Calculated properties

When a (112)-oriented surface of monoclinic Zn2AuPd8 [C2/m] is calculated with r²SCAN, the work function is 5.03 eV. When monoclinic TlLi3Na2I6 [C2/m] is calculated with r²SCAN+rVV10, the energy above hull is 26 meV/atom, the cohesive energy is 2.78 eV/atom, the density is 4.56 g/cm³ and the formation energy with spin-orbit coupling is -1.242 eV/atom. When O on S's site in Ir2S3 [Pbcn] (site 4c at 0 0.55 0.25, in the growth that favours it most) is calculated with r²SCAN with HSE06 band edges, the formation energy with Fermi level at valence band top (charge 0) is 0.83 eV, the formation energy with Fermi level at valence band top (charge -1) is 2.63 eV and the formation energy with Fermi level at valence band top (charge -2) is 4.65 eV. When monoclinic tungsten diphosphide ((100) in-plane biaxial strain of -3%) is calculated with r²SCAN, the volume is 14.1 Å³/atom. As measured, unstrained WP2 (C2/m) has a volume of 14.60 Å³/atom (diffraction). When ZrSb2O6F2 [P-3m1] is calculated with AK13, the mean electronic relative permittivity is 3.325, the long-wavelength refractive index (mean over directions) is 1.823 and the birefringence (extraordinary less ordinary index) is -0.262. We ran DSH on tetragonal AgGdOSe [P4/nmm] (fixed LaAgOSe cell) and found that its largest spin moment on one atom is 6.936 μB. When TlSe-type thallium indium diselenide is calculated with r²SCAN+rVV10, the elastic constant (C11) is 49.8 GPa, the elastic constant (C12) is 18.8 GPa, the elastic constant (C13) is 18.2 GPa, the elastic constant (C33) is 85.8 GPa, the elastic constant (C44) is 14.3 GPa and the elastic constant (C66) is 13.2 GPa. Experimentally, it has a C11 of 42.11 GPa (single crystal, ultrasonic pulse-echo overlap), a C12 of 12.59 GPa (single crystal, ultrasonic pulse-echo overlap), a C13 of 8.93 GPa (single crystal, ultrasonic pulse-echo overlap), a C33 of 83.54 GPa (single crystal, ultrasonic pulse-echo overlap), a C44 of 11.88 GPa (single crystal, ultrasonic pulse-echo overlap) and a C66 of 11.24 GPa (single crystal, ultrasonic pulse-echo overlap). We ran PBE on InTi2C MAX phase and found that its isotropic shear modulus is 97.4 GPa, its isotropic Young's modulus is 233 GPa, its isotropic Poisson's ratio is 0.196, its elastic constant C11 is 284 GPa, its elastic constant C12 is 66.1 GPa and its elastic constant C13 is 52.8 GPa.